{"formula": "tetragonal Ni₄Mg₂GeO₈", "sg": "I4/mmm", "xc": "r2SCAN+U", "theoretical minimum direct energy gap [eV]": 3.93}
{"formula": "AlB2-type ScB₂", "experiment": "volume = 10.08 Å³/atom (diffraction)", "xc": "PBEsol", "V/N [Å³/atom]": 9.9}